At the a learned potential, harmonic, on a structure that the potential relaxed and DFT didn't level, vanadia (P21/c) shows a lowest Γ-point optical phonon frequency from a machine-learned potential (negative if imaginary) of -186 cm⁻¹, a maximum phonon frequency at Γ from a machine-learned interatomic potential (no NAC) of 987 cm⁻¹, a lowest vibrational wavenumber among modes that double the unit cell (machine-learned force field, negative when imaginary) of -159 cm⁻¹, a MLIP minimum phonon frequency ω_min (negative if imaginary, otherwise 0) of -186 cm⁻¹ and an upper limit of the phonon spectrum predicted by an ML potential of 1064 cm⁻¹. In the lab, V2O5 (layered V2O5 (PDF 41-1426), Pmmn) shows a highest zone-centre phonon of 996 cm⁻¹ (powder, operando Raman spectroscopy).